Crystal & Symmetry & Case & Functional & Volume [Å³/atom] & experiment \\
\hline
LaYO3 & Imma & +1% biaxial strain in the (100) plane & HSE & 15.5 & - \\
orthorhombic Au2 Cr1 & Pnma & - & GGA-PBEsol & 16.1 & - \\
scheelite-type CaMoO₄ & - & - & HSE & 13.1 & volume = 12.98 Å³/atom (diffraction) \\
tetragonal As1 P1 Si1 Zn1 & P4̄ & (2,2) superlattice & PET-OMAD-S+D3(BJ) (machine-learned potential) & 19.4 & - \\
monoclinic F6 K3 Na2 Tl1 & C2/m & - & r²SCAN & 17.1 & - \\
rhombohedral Ga3 O6 Rh1 & R3 & - & HSEsol & 9.6 & - \\
orthorhombic In1 Ir2 La2 & Immm & - & r²SCAN & 23.7 & - \\
K2ZrGeS5 & Cmc21 & - & r²SCAN+rVV10 & 25.4 & - \\
Sr2Sc3InO8 & Cm & +2.25% biaxial strain in the (100) plane & HSE & 13.1 & - \\
tetragonal Cd1 Pb1 Sb2 & I4̄2d & - & r²SCAN & 36.6 & - \\
tetragonal C3 N1 Ti4 & P4/mmm & - & MS0 & 10.0 & - \\
tetragonal Ba2 Br1 Ga1 O3 & P4/nmm & at a pressure of 6 GPa & r²SCAN & 17.3 & - \\